TiCoAl2 (Fm-3m), on the lattice of FeCoAl2
functional: PBEsol
density of states within about 0.2 eV of the Fermi level: 0.995 states/eV per atom
mean Fermi velocity: 1.726 10⁵ m/s
spin polarisation near the Fermi level: 82.80 %
largest spin moment on one atom: 0.667 μB

W3Ge2Si4 (C2/m)
functional: r²SCAN
remark: doubtful
density of states within about 0.2 eV of the Fermi level: 0.092 states/eV per atom

CdI2-type PdTe2, +2.4% biaxial strain in the (0001) plane
functional: r²SCAN
density of states within about 0.2 eV of the Fermi level: 0.462 states/eV per atom
mean Fermi velocity: 6.411 10⁵ m/s
Drude plasma energy (mean over directions): 5.216 eV
Drude plasma energy (in the basal plane): 5.412 eV
Drude plasma energy (along c): 4.802 eV
resistivity times mean free path, ρλ (mean over directions): 14.73 10⁻¹⁶ Ω m²
experimental value: PdTe2 (P-3m1): plasma energy = 4.5 eV (roughly, in the basal plane, at a low temperature, from the optical conductivity's spectral weight, on a single crystal); unstrained PdTe2 (P-3m1): plasma energy = 4.5 eV (in the basal plane, 10 K, infrared reflectivity)

Au3In4Sn2 (P-3m1)
functional: LDA
density of states within about 0.2 eV of the Fermi level: 0.363 states/eV per atom

Be (P6_3/mmc), at 5 GPa
functional: LDA
density of states within about 0.2 eV of the Fermi level: 0.058 states/eV per atom
Drude plasma energy (mean over directions): 5.701 eV
Drude plasma energy (in the basal plane): 6.107 eV
Drude plasma energy (along c): 4.787 eV
resistivity times mean free path, ρλ (mean over directions): 19.11 10⁻¹⁶ Ω m²
resistivity times mean free path, ρλ (in the basal plane): 17.01 10⁻¹⁶ Ω m²

TiNbMo2 (P2/m)
functional: PBEsol
density of states within about 0.2 eV of the Fermi level: 1.142 states/eV per atom
mean Fermi velocity: 3.919 10⁵ m/s
shear modulus (Hill average): 57.32 GPa
Young's modulus (Hill average): 157.5 GPa
Drude plasma energy (mean over directions): 6.705 eV
resistivity times mean free path, ρλ (mean over directions): 5.889 10⁻¹⁶ Ω m²

W2Al3 (I4/mmm), on the lattice of Ru2Al3
functional: r²SCAN
density of states within about 0.2 eV of the Fermi level: 0.751 states/eV per atom
Drude plasma energy (mean over directions): 5.798 eV
Drude plasma energy (in the basal plane): 6.186 eV
Drude plasma energy (along c): 4.931 eV
resistivity times mean free path, ρλ (mean over directions): 7.399 10⁻¹⁶ Ω m²
resistivity times mean free path, ρλ (in the basal plane): 6.477 10⁻¹⁶ Ω m²

TiTaAl2 (I4/mmm)
functional: TPSS
density of states within about 0.2 eV of the Fermi level: 0.612 states/eV per atom
mean Fermi velocity: 4.355 10⁵ m/s
Drude plasma energy (mean over directions): 4.997 eV
Drude plasma energy (in the basal plane): 4.911 eV
Drude plasma energy (along c): 5.166 eV
resistivity times mean free path, ρλ (mean over directions): 10.36 10⁻¹⁶ Ω m²